Calculated properties

Task: estimate the DFT-r2SCAN result for KLiTlSb in R3m, rhombohedral.
Answer: bulk modulus 18 GPa

Q: What does EAM (force field) give for Pd₄AuCu in P4/mmm, tetragonal?
A: The bulk modulus is 173 GPa.

Q: What does DFT-r2SCAN give for BaMnPtO₆ in P312, trigonal?
A: The bulk modulus is 100 GPa.

Q: What does DFT-PBEsol give for Zr₂TaSi₂ in P4/mbm, tetragonal?
A: The bulk modulus is 168 GPa.

Task: estimate the DFT-r2SCAN result for La₈CoRuPt₂ in P2/m, monoclinic.
Answer: bulk modulus 23 GPa

Task: estimate the DFT-r2SCAN result for Y₃RhPd₂In₃ in P6̄2m, hexagonal.
Answer: bulk modulus 98 GPa

Task: estimate the DFT-r2SCAN result for monoclinic InVO4 in C2/m.
Answer: bulk modulus 131 GPa
As measured, InVO4 (Cmcm) has a bulk modulus of 69 GPa (powder, synchrotron X-ray diffraction in a diamond-anvil cell).

Task: estimate the DFT-r2SCAN result for Pt₄InP in P4/mmm, tetragonal.
Answer: bulk modulus 180 GPa